| composition | volume of the unit cell [Å³], lab-measured |
|---|---|
| K6HgS4 (P63mc, 22 atoms per cell, diffraction) | 659 |
| MnGeO3 (ilmenite, R-3, hexagonal axes, Z = 6) | 312.1 |
| KZnF3 (Pm-3m, Z = 1) | 66.63 |
| YH2 (Fm-3m, Z = 4, 295 K, X-ray diffraction) | 140.7 |
| GdCu5 (P6/mmm, Z = 1, diffraction) | 89.78 |
| K2Mn3V2CO11 (P63/m, 38 atoms per cell, 293 K, diffraction) | 525 |
| UTeAs (I4/mmm, Z = 4, diffraction) | 297.4 |
| SrSi (Cmcm, Z = 4, diffraction) | 221.1 |
| H2C2NO (Pnma, 96 atoms per cell, 293 K, diffraction) | 932.4 |
| K3Ga3As4 (Pnna, Z = 4, diffraction) | 1033 |
| Be2Cr (MgZn2 type (C14), P63/mmc, Z = 4) | 109.3 |
| Tl2CuI3 (Pnnm, Z = 4, diffraction) | 820.1 |
| SiC (6H, P63mc, Z = 6, 300 K) | 124.7 |
| EuO (NaCl type, Fm-3m, Z = 4) | 136.6 |
| LiErO2 (tetragonal, α-LiFeO2 type, I41/amd, 16 atoms per cell, X-ray diffraction) | 199.3 |
| LiTiS2 (P-3m1, 4 atoms per cell) | 64.04 |